Experimental results

When Ba10(MnO4)6F2 (apatite, P63/m, 42 atoms per cell) is measured, the volume of the conventional unit cell is 728.7 Å³, or 17.35 Å³ per atom.
Researchers measured CsBa2N15 (Pnma, 72 atoms per cell, diffraction) and found that its volume of the conventional unit cell is 1256 Å³, or 17.44 Å³ per atom.
When C7H6F6IN (P-1, Z = 2, 90 K, diffraction) is measured, the volume of the conventional unit cell is 507.4 Å³, or 12.08 Å³ per atom.
When AgNiO2 (P63/mmc, Z = 2, powder) is measured, the volume of the conventional unit cell is 91.41 Å³, or 11.43 Å³ per atom.
Researchers measured K3UO2F5 (I41/a, 88 atoms per cell) and found that its volume of the conventional unit cell is 1524 Å³, or 17.32 Å³ per atom.
Researchers measured K2Ga3CuSe6 (C2/c, Z = 8, 293 K, diffraction) and found that its volume of the conventional unit cell is 2513 Å³, or 26.18 Å³ per atom.
When NaSi6 (Cmcm, 28 atoms per cell) is measured, the volume of the conventional unit cell is 529.9 Å³, or 18.93 Å³ per atom.
Researchers measured LiNbWO6 (P-421m, 18 atoms per cell, diffraction) and found that its volume of the conventional unit cell is 203.3 Å³, or 11.29 Å³ per atom.